With HISS, we obtain for Rb2SnCl2Br4 (space group C2/m) a calculated band gap of 3.18 eV.
With r2SCAN+U, we obtain for Au₂CaO₄ (space group I4₁/amd, no. 141) a calculated band gap of 1.72 eV.
Calculations on ordered Cd₀.₄Zn₀.₆S₀.₄Se₀.₆ (space group Imm2, no. 44) ((001)-plane biaxial strain: +1.5%) with RS-DDH yield a calculated band gap of 2.12 eV.
With r²SCAN, we obtain for InPdY (space group P6̄2m, no. 189) a calculated band gap of 0.00 eV.
Calculations on PbTi2O6 (space group Pbcn) with HSEsol yield a calculated band gap of 3.53 eV.
With SG4, we obtain for InCdSbTe (space group R3m, no. 160) (remark: doubtful: the gap is so narrow that the bands may be crossed or inverted) a calculated band gap of 0.14 eV.
Calculations on Rb2TlScF6 (space group R-3) with HSE yield a calculated band gap of 6.22 eV.
Calculations on Fe₂AgNaS₄ (space group Pc, no. 7) with HSE yield a calculated band gap of 2.15 eV.
Calculations on AlAuTi (space group P6₃/mmc, no. 194) with r2SCAN+SOC yield a calculated band gap of 0.00 eV.
Calculations on Ni₃IrZr₂Si₄ (space group P4̄m2, no. 115) ((001)-plane biaxial strain: +1%) with HSE yield a calculated band gap of 0.00 eV.
With r²SCAN, we obtain for Al₃Pt₂Y₂ (space group C2/m, no. 12) a calculated band gap of 0.00 eV.
With GW (G₀W₀@r2SCAN), we obtain for CdI2-type SiS₂ (space group P3̄m1, no. 164) (start: r²SCAN) a calculated band gap of 2.68 eV.
Calculations on TiMgLa₂O₆ (space group P2₁/c, no. 14) with r²SCAN yield a calculated band gap of 3.68 eV.
With HSE, we obtain for Np₃ScK₄S₈ (space group R3̄m, no. 166) a calculated band gap of 1.19 eV.
With EV93, we obtain for zircon-type LuVO4 (space group I41/amd) a calculated band gap of 3.14 eV. As measured, it has an optical gap of 3.76 eV (at an unstated temperature, by optical absorption, on a single crystal).
With HSE, we obtain for NpTlCl₅ (space group C2/c, no. 15) a calculated band gap of 3.09 eV.
Calculations on WV₂Ge₂Si₄ (space group C222, no. 21) with r²SCAN yield a calculated band gap of 0.00 eV.
With r²SCAN, we obtain for SrAs2Se4 (space group P1) a calculated band gap of 1.17 eV.
Calculations on Mn₂CuTe₄ (space group Fd3̄m, no. 227) with HSE yield a calculated band gap of 0.00 eV.
With B3LYP, we obtain for Li2In2GeSe6 (space group Cc) a calculated band gap of 2.49 eV. Experiment gives it a band gap of 2.3 eV.
With HSE, we obtain for Pb₅Ge₂S₅Se₂ (space group R3m, no. 160) (at the lattice parameters of Pb₅Sn₂S₅Se₂) a calculated band gap of 1.03 eV.
With r²SCAN, we obtain for Li₂O (space group I4₁/amd, no. 141) a calculated band gap of 1.59 eV. Experiment gives Li2O (Fm-3m) a band gap of 8.0 eV (single crystal).
Calculations on Pa₂BiS₆ (space group P3̄, no. 147) with HSE yield a calculated band gap of 0.66 eV.
With r2SCAN+rVV10, we obtain for C₁₂H₁₇PS (space group P1, no. 1) a calculated band gap of 3.60 eV.